Calculated properties

compound; space group; method; polycrystalline shear modulus G [GPa]; isotropic modulus of elasticity E [GPa]; polycrystalline Poisson's ratio ν; elastic stiffness c11 [GPa]; elastic stiffness c12 [GPa]; elastic stiffness c13 [GPa]; experiment
zinc-blende copper(I) bromide; -; r2SCAN+D3; 10.9; 30.6; 0.404; 60.6; 49.0; 49.0; C11 = 43.5 GPa, C12 = 34.9 GPa
zirconium tin carbide MAX phase; -; vdW-DF-cx; 87.1; 217; 0.243; 241; 70.1; 99.2; Young's modulus = 178 GPa (211 MAX phase)
ReB4 (rhenium tetraboride); P63/mmc; B3LYP; 229; 552; 0.204; 587; 109; 117; -
Mo2BC (molybdenum borocarbide); Cmcm; revPBE+D3; 210; 523; 0.247; 573; 213; 238; Young's modulus = 460 GPa (orthorhombic)
monoclinic zirconia; P21/c; optB88-vdW; 87.8; 225; 0.282; 296; 164; 78.2; shear modulus = 97 GPa (monoclinic, polycrystal, extrapolated to zero porosity), Young's modulus = 241 GPa (monoclinic), Poisson's ratio = 0.3 (monoclinic, ceramic)
γ-copper(I) iodide; F-43m; LAK; 14.0; 37.6; 0.337; 51.0; 32.2; 32.2; C11 = 45.1 GPa (sphalerite), C12 = 30.7 GPa (sphalerite)
benitoite-type BaTiSi3O9; -; HSE06+D3; 63.0; 162; 0.286; 203; 72.4; 88.6; -
CoSb3; Im-3; r2SCAN+D3; 68.2; 166; 0.214; 210; 39.9; 39.9; shear modulus = 57 GPa (skutterudite, 298 K, 95% dense), Young's modulus = 148 GPa (ultrasound and nanoindentation), Poisson's ratio = 0.23 (skutterudite, 298 K, 99% dense)
hexagonal cadmium selenide; -; revPBE; 14.5; 38.8; 0.340; 60.9; 33.2; 26.7; shear modulus = 15.3 GPa, Young's modulus = 42.17 GPa (polycrystal, 295 K, from pulse-echo speeds of sound), Poisson's ratio = 0.37, C11 = 74.1 GPa, C12 = 46.09 GPa (wurtzite, single crystal, 298 K, adiabatic), C13 = 38.9 GPa